Fluorine
First ionisation energy: 17.42 eV

Neon
First ionisation energy: 21.56 eV

Sodium
First ionisation energy: 5.14 eV

Magnesium
First ionisation energy: 7.65 eV